Simulation summary

DFT-r2SCAN run on Sr2Os2O7 (Imm2) finished: ρ = 7.67 g/cm^3, decomposition energy ΔEd (compound minus competing phases) = -5 meV atom⁻¹, E_coh = 5.60 eV atom⁻¹
DFT-PBEsol run on NaYSe2 (R-3m) finished: elastic constant C33 = 58.23 GPa, elastic constant C44 = 23.35 GPa, Voigt-Reuss-Hill Poisson ratio ν_VRH = 0.236, vL (polycrystal) = 4.134 km s⁻¹, transverse elastic wave velocity in the polycrystal = 2.429 km s⁻¹, Debye temperature from elastic constants = 274.3 K
r2SCAN+rVV10 run on ordered In0.25Al0.75As (P-43m, #215) finished: formation energy per atom = -0.54 eV atom⁻¹
DFT (LDA) run on cubic LaH2, biaxially strained by +1% in the (001) plane finished: calculated band gap Eg = 0.00 eV; vs measured: unstrained LaH2 (Fm-3m): band gap 0 eV (metallic, no gap)
PET-MAD-S 1.6 (machine-learned potential) run on AuIn2 (Fm-3m), +3% biaxial strain in the (111) plane (remark: without LO-TO splitting) finished: highest Γ-point phonon frequency = 116 cm-1
DFT-PBE run on ordered Mg0.5Cd0.25Zn0.25O (P3m1, #156), biaxially strained by +2.4% in the (11-20) plane finished: lowest Γ-point phonon frequency excluding acoustic modes (imaginary reported as negative) = 53.06 cm-1
r2SCAN+rVV10 run on Cs2ZrB6O12 (R-3) finished: ρ = 3.64 g/cm^3, decomposition energy ΔEd (compound minus competing phases) = 12 meV atom⁻¹, E_coh = 6.57 eV atom⁻¹
DFT-r2SCAN run on In2AlAs2Sb (I-4m2) finished: volume = 28.5 Å³ per atom
DFT-PBEsol run on HfSiC2 (P3m1), -0.8% uniaxial strain along [1-100] finished: Voigt–Reuss–Hill shear modulus = 60.35 GPa, Hill-averaged Young's modulus = 162.2 GPa, ΔE vs. the undeformed cell = 0.589 meV atom⁻¹, uniaxial stress σ (positive in tension) = -1.654 GPa, Voigt-Reuss-Hill Poisson ratio ν_VRH = 0.344
DFT-PBEsol run on Rb2Te (Fm-3m, #225), in the K2Te lattice finished: calculated band gap Eg = 2.10 eV; vs measured: unstrained Rb2Te (phase not stated): band gap 3.3 eV
r2SCAN+U run on CoCrO(AsO4) (C2/c, #15) finished: maximum magnetic moment on an individual atom = 2.62 Bohr magnetons, magnetic polarization J = 0.00 T, E(lowest non-FM order) − E(FM) = -11 meV per magnetic atom
DFT-PBEsol run on PbMg2N2 (P-3m1, #164) finished: lowest Γ-point phonon frequency excluding acoustic modes (imaginary reported as negative) = 63.65 cm-1
HSEsol run on CsSr2Br5 (I4/mcm, #140) finished: calculated minimum direct energy gap = 5.68 eV, ρ = 4.31 g/cm^3, decomposition energy ΔEd (compound minus competing phases) = 14 meV atom⁻¹
HSE06@PBE run on α-cristobalite SiO2, pressurized to 3 GPa finished: calculated band gap Eg = 7.70 eV; vs measured: SiO2 (phase not stated) at ambient pressure: band gap 9.0 eV (300 K)
DFT-PBEsol run on 4H-ZnS, starting from the P63mc structure finished: lowest Γ-point phonon frequency excluding acoustic modes (imaginary reported as negative) = 56.82 cm-1, lattice thermal conductivity κ⊥ (normal to c) at 300 K = 34.95 W/mK, κL along the c axis at 300 K = 32.88 W/mK; vs measured: ZnS (F-43m): thermal conductivity 27 W/(m K) (m-ZnS grade); ZnS (wurtzite, P63mc): thermal conductivity 27 W/(m K) (in the basal plane)
DFT-r2SCAN run on B2 MgLa (Pm-3m) finished: EPC constant λ = 0.630, electronic mean free path ℓ at 300 K = 2.915 nm
r2SCAN+rVV10 run on quaternary Heusler TiVCrAl finished: maximum magnetic moment on an individual atom = 3.14 Bohr magnetons, magnetic polarization J = 0.00 T, E(lowest non-FM order) − E(FM) = -587 meV per magnetic atom
rev-vdW-DF2 run on alpha-GeSe (Pnma), sheet, 1 layer finished: cleaving energy = 0.48 J m-2
DFT-r2SCAN run on AuCrO2 (R-3m, #166) finished: maximum magnetic moment on an individual atom = 2.45 Bohr magnetons, magnetic polarization J = 0.00 T, E(lowest non-FM order) − E(FM) = -6 meV per magnetic atom
PBEsol with the coupling to phonons run on Lu2NiPd (P4/mmm, #123) finished: linear specific heat coefficient = 7.08 mJ/(mol K²)
r2SCAN+rVV10, from the optical spectrum run on Tl3Te4Br (P4/mmm) finished: free-carrier plasma frequency ωp = 6.10 eV
PBE+U run on Mg3CoCr8O16 (Cm) finished: formation energy per atom = -2.51 eV atom⁻¹
DFT-HSE06 run on AlCrO3 (R3c, #161) finished: calculated band gap Eg = 4.77 eV
r2SCAN+rVV10 run on RbMn3CrO8 (P-3m1, #164) finished: ρ = 3.75 g/cm^3, E_coh = 5.07 eV atom⁻¹
DFT-r2SCAN run on NaPd (P63/mmc) finished: ρ = 5.56 g/cm^3, decomposition energy ΔEd (compound minus competing phases) = 6 meV atom⁻¹, E_coh = 2.72 eV atom⁻¹, density of states at the Fermi energy = 0.28 per eV per atom
DFT-PBE run on Rb2LiSn4 (P422) finished: net spin moment = 0.00 μ_B/atom
TASK run on ZnAu2Cl4 (I-4, #82) finished: calculated min. direct gap minus Eg (TASK mGGA) = 0.00 eV
DFT-HSE06 run on CuBeScS3 (R3m, #160) finished: calculated band gap Eg = 1.81 eV
DFT-PBE run on ZrFeP (Pnma, #62) finished: calculated band gap Eg = 0.00 eV
DFT-r2SCAN run on K3Sm(BO3)2 (Pnma, #62) finished: ρ = 3.58 g/cm^3, decomposition energy ΔEd (compound minus competing phases) = -53 meV atom⁻¹
DFT-r2SCAN run on Li2MgF4 (I4/mmm, #139) finished: net spin moment = 0.00 μ_B/atom
rev-vdW-DF2 run on Cu finished: DOS within ~0.2 eV of EF = 0.296 states/eV per atom, avg. Fermi velocity vF = 11.21 10⁵ m/s, Voigt–Reuss–Hill shear modulus = 49.15 GPa, Hill-averaged Young's modulus = 131.9 GPa, elastic constant C11 = 173.5 GPa, elastic constant C12 = 122.2 GPa; vs measured: shear modulus 46 GPa (298 K, annealed), Young's modulus 125 GPa (annealed), C11 168 GPa (single crystal, 300 K), C12 122 GPa (cubic, single crystal, 298 K, adiabatic)